Q: What does PBEsol+U give for MoW2O9 (Cmmm) (remark: doubtful)?
A: The harmonic mean of the directional hole effective masses is 1.849 m0.

Q: What does DFT (r2SCAN) give for RhSn4 (I41/amd)?
A: The net magnetization is 0.00 μ_B/atom.

Experimentally, KPrTe2 (R-3m) has a volume of 37.21 Å³/atom (diffraction).
Task: estimate the DFT (PBE) result for KPrTe2 (R-3m).
Answer: cell volume per atom 38.7 Å³/atom

Q: What does r2SCAN+U+rVV10 give for Bi2MnFeO6 (Pm)?
A: The highest magnetic moment on any atom is 3.79 μ_B, the net magnetization is 0.00 T and the energy of the lowest non-ferromagnetic order relative to the ferromagnetic state is -64 meV per magnetic atom.

Task: estimate the phonons alone in r2SCAN, at 300 K result for Hf3HgB4 (Pmmm).
Answer: mean free path of conduction electrons at 300 K with the r2SCAN meta-GGA 23.7 nm

Task: estimate the DFT (PBEsol) result for half-Heusler TiPdSn (F-43m).
Answer: lowest zone-center optical phonon frequency (negative if imaginary) 193.5 cm^-1, lattice thermal conductivity (κxx + κyy + κzz)/3 at 300 K 16.52 W/(m·K) and directionally averaged lattice thermal conductivity at 300 K without isotope scattering 17.21 W/(m·K)

Measurements on Sr2Fe2OS2F2 (I4/mmm) find an ordered moment of 3.3 μB (for Fe, 12 K, neutron powder diffraction).
Q: What does DFT (r2SCAN) give for Sr2Fe2OS2F2 (I4/mmm)?
A: The highest magnetic moment on any atom is 3.21 μ_B, the net magnetization is 0.00 T and the energy of the lowest non-ferromagnetic order relative to the ferromagnetic state is -32 meV per magnetic atom.

Q: What does PET-OMAD-S (machine-learned potential) give for Sc2In (P63/mmc)?
A: The lowest zone-center optical phonon frequency (negative if imaginary) is 62.60 cm^-1.

Q: What does DFT (r2SCAN) give for YTiGe (P4/nmm)?
A: The planar-surface αs is 53 %, the plasmonic figure of merit −ε′/ε″ at 555 nm is 0.00, the R(555 nm) is 47 %, the visible light transmission (VLT) at 10 nm film thickness is 26 % and the absolute reflectance anisotropy between polarizations at 555 nm is 5 points.

Experiment gives Na3WN3 (Cc) a volume of 15.37 Å³/atom (293 K, diffraction).
Q: What does DFT (r2SCAN) give for Na3WN3 (Cmc21)?
A: The cell volume per atom is 15.4 Å³/atom.

Task: estimate the DFT (r2SCAN) result for strontium trisulfide (Aea2).
Answer: calculated minimum direct band gap 1.31 eV

Task: estimate the DFT (PBE) result for Hf5GaTe2 (I4/mcm).
Answer: ρ 12.14 g/cm³, ΔE vs. competing phases 80 meV/atom, energy of cohesion 5.38 eV per atom and DOS at the Fermi level 0.72 per eV per atom

Q: What does DFT (r2SCAN) give for Fe3ZrN4 (Pm-3m)?
A: The ρ is 6.35 g/cm³, the ΔE vs. competing phases is 158 meV/atom, the energy of cohesion is 5.32 eV per atom and the DOS at the Fermi level is 0.52 per eV per atom.

Task: estimate the DFT (r2SCAN) result for Cs2HfTe3 (Cmcm).
Answer: ρ 5.02 g/cm³ and energy of cohesion 3.67 eV per atom

Task: estimate the GW (G0W0@PBE) result for cubic GeTiO3.
Answer: calculated lowest direct band-gap energy E_dir 3.371 eV

Q: What does DFT (PBE) give for a sheet of Ga3Te2Se (ε_biax = +3% in plane)?
A: The strain energy is 10.97 meV/atom and the mean normal membrane stress (tension positive) is 1.493 N/m.